Calculations on As2Te3 (space group P63mc, no. 186) with rev-vdW-DF2 yield a volume of 28.4 Å³/atom. In experiments on As2Te3 (C2/m), the volume is 28.35 Å³/atom (300 K, diffraction). Calculations on ordered K2Se0.5S0.5 (space group P4/mmm, no. 123) with DFT-PBEsol yield a volume of 34.4 Å³/atom. With DFT (r2SCAN), we obtain for ZrAlTe (space group P4/nmm, no. 129) a volume of 22.5 Å³/atom. With DFT (r2SCAN), we obtain for Be3SrO4 (space group P-62c, no. 190) a volume of 10.2 Å³/atom. In the lab, it shows a volume of 10.21 Å³/atom (diffraction). With rev-vdW-DF2, we obtain for B2PSb (space group R3m, no. 160) ((0001) in-plane biaxial strain of +1%) a volume of 15.4 Å³/atom. Calculations on Mn3BiRa3N3 (space group Fmmm, no. 69) with DFT (r2SCAN) yield a volume of 22.6 Å³/atom. Calculations on B1 CsF with DFT-PBEsol yield a volume of 26.4 Å³/atom. In the lab, it shows a volume of 27.11 Å³/atom (diffraction). With r2SCAN+rVV10, we obtain for TiTl2Rb2O4 (space group P21/c, no. 14) a volume of 21.7 Å³/atom. With PET-OMat-S+D3(BJ) (machine-learned potential), we obtain for brucite MgH2O2 (space group P-3m1, no. 164) a volume of 7.9 Å³/atom. In the lab, it shows a volume of 8.20 Å³/atom (diffraction). Calculations on Mn4O3F5 (space group Imm2, no. 44) with DFT (r2SCAN) yield a volume of 11.4 Å³/atom. With hybrid DFT (HSE06), we obtain for AuNaSeS (space group Cm, no. 8) a volume of 24.9 Å³/atom. Calculations on Ce3Au4Si4 (space group Immm) with DFT (r2SCAN) yield a volume of 21.0 Å³/atom.